{"formula": "cristobalite-type BPO4", "xc": "MACE-MPA-0 (machine-learned potential)", "V/N [Å³ per atom]": 11.1, "measured": "volume 10.38 Å³/atom (diffraction)"}